Crystal	Symmetry	Case	Method	Remark	Result	lab value
amorphous Ge39As7Te30Se24	-	-	r2SCAN with HSE06's shift	a learned potential made the glass	refractive index (1550 nm) 3.735	-
MoBaO4	I41/amd, #141	-	r²SCAN	-	volume 19.1 Å³ per atom	MoBaO4 (I41/a): volume 16.67 Å³/atom (298 K, diffraction)
InPdAu4	C2/m, #12	-	optB86b-vdW	-	computed E_gap 0.00 eV	-
YLaO3	Ibca, #73	hole carriers	HSE06 + SOC	The holes are so heavy that they may hop rather than move in bands, which the calculation assumes	thermoelectric power at room temperature and a carrier density of 1e+18 cm⁻³ 728 uV/K; thermoelectric power at room temperature and a carrier density of 1e+19 cm⁻³ 530 uV/K; thermoelectric power at room temperature and a carrier density of 1e+20 cm⁻³ 332 uV/K; thermoelectric power at room temperature and a carrier density of 1e+21 cm⁻³ 141 uV/K	-
Pt6CaB2	P6/mmm, #191	-	r²SCAN	-	electronic density of states N(EF) with SO coupling 0.28 per eV per atom; SOC-corrected cohesive energy 5.64 eV per atom	-
ZrHf2S3Se3	P3m1, #156	at 1 GPa	HSE06+D3	without LO-TO splitting	highest-frequency Γ mode without LO–TO splitting 341 cm^-1	-
BiNa7O6	C2/m, #12	-	HSE	-	computed Eg (direct) 2.77 eV; computed band gap in the presence of spin-orbit coupling 2.77 eV; computed Eg^dir (with SOC) 2.79 eV	-
ZnMg2BN3	P63/mmc, #194	-	GAM	-	computed E_gap 1.11 eV	-
Ba2YNbO6	I4/m	-	r²SCAN	-	heat of formation -3.40 eV per atom	-
CaNa2Cl4	Pbam, #55	-	a hybrid's calculation of manganese's light (HSE06 ΔSCF on r2SCAN+U's structure, scaled to measurement)	-	Mn²⁺ emission energy 2.05 eV	-
AcP	P63/mmc, #194	-	r²SCAN	-	heat of formation -1.71 eV per atom	-
cubic TiIr3(100) deposited on stannite Cu2CdSnTe4(001)	-	-	r2SCAN+rVV10	this method failed a lab check: work of separation	work of separation W_sep 2.81 J m⁻²	-